DFT results

1. PmScO3 in Pnma: r2SCAN meta-GGA average volume per atom 12.8 Å3/atom
2. Li4SrAl2N4 in P21/c: r2SCAN meta-GGA density ρ 3.21 g cm⁻³, formation energy ΔEcp relative to the most competing phases 41 meV atom⁻¹, E_coh 4.15 eV atom⁻¹
3. Sc4MgCu2Ag in R-3m: r2SCAN meta-GGA R at λ = 450 nm 43 %, R at λ = 550 nm 44 %, R at λ = 633 nm 46 %, R at λ = 650 nm 47 %
4. CuAl3Se5 in P1: HSE06 hybrid DFT high-frequency dielectric constant 5.83, real part of the refractive index 2.41, double refraction 0.018, reflectivity below the band gap 0.172, electronic polarizability αe 31.1 Å³ per formula unit
5. AlMo4Te4Se4 in F-43m: r2SCAN meta-GGA μ_0M_s 0.037 T
6. SiH2 in P21/m: r2SCAN+rVV10 E above hull 51 meV atom⁻¹, E_coh 3.12 eV atom⁻¹, density ρ 1.25 g cm⁻³
7. CoTiNi2N in P4/mmm, at the lattice parameters of CoPtNi2N: vdW-DF-cx mean density of states in a window of roughly ±0.4 eV centred on EF 1.362 states/eV per atom, max. atomic spin moment ms 0.001 μB
8. BaInIO6 in P312, T/K = 300: r2SCAN meta-GGA third-order anharmonic force in classically sampled thermal configurations as a percent of the harmonic force 14, four-phonon scattering as a percentage of all scattering of heat-carrying phonons 8, wave-like tunneling share of κL in percent 3
9. Ag2BeSnS4 in I-4: r2SCAN meta-GGA (remark: signs depend on the cell's orientation) lattice contribution to the linear electro-optic coefficient r41 -1.90 pm/V, lattice contribution to the linear electro-optic coefficient r63 -1.52 pm/V, lattice contribution to the linear electro-optic coefficient r13 -0.10 pm/V, lattice contribution to the linear electro-optic coefficient r51 0.25 pm/V
10. Sc3Si5 on Si(111), with segregated Pt: r2SCAN with HSE06 band edges (remark: this method failed its lab check) φBn 0.23 eV, φBp 0.89 eV
11. InCrSeF2 in P4/mmm: r2SCAN meta-GGA heat of formation -1.78 eV atom⁻¹
12. Rh2O3(II)-type In2O3: r2SCAN meta-GGA average volume per atom 12.3 Å3/atom; vs lab value: In2O3 (R-3c): volume = 12.61 Å³/atom (diffraction)
13. Y6NiIr in Pmc21: r2SCAN meta-GGA PDOS(EF) of yttrium 4d orbitals per eV per atom of Y 1.02, PDOS(EF) of nickel 3d orbitals per eV per atom of Ni 0.36, PDOS(EF) of iridium 5d orbitals per eV per atom of Ir 0.25
14. YMo2Fe10 in Immm: r2SCAN + SOC μ_orb of Y (spins ∥ c) -0.002 μB
15. ordered Sr0.8Ca0.2O in I4/m, O interstitial (O_i), growth conditions giving the lowest defect formation energy: r2SCAN with HSE06 band edges formation energy (charge +2, Fermi level at VBM) 1.73 eV, formation energy (charge +1, Fermi level at VBM) 1.43 eV, formation energy (charge 0, Fermi level at VBM) 1.33 eV, formation energy (charge -1, Fermi level at VBM) 5.04 eV, formation energy (charge -2, Fermi level at VBM) 7.63 eV
16. Cu3Au-type Ni3In, in the ferromagnetic phase: TM mean density of states in a window of roughly ±0.4 eV centred on EF 0.896 states/eV per atom, spin polarization near the Fermi level -38.59 %, max. atomic spin moment ms 0.295 μB